## ZrMn6Sn6 (P6/mmm, 13 atoms per cell, 300 K, neutron powder diffraction)
Measured results
unit cell volume: 232.3 Å³, or 17.87 Å³ per atom

## RbUO3 (Pm-3m, Z = 1, powder, diffraction)
Measured results
unit cell volume: 80.74 Å³, or 16.15 Å³ per atom

## YbCu (Pnma, 8 atoms per cell, diffraction)
Measured results
unit cell volume: 185.6 Å³, or 23.21 Å³ per atom

## V2Hf (cubic, Fd-3m, Z = 8)
Measured results
unit cell volume: 402.9 Å³, or 16.79 Å³ per atom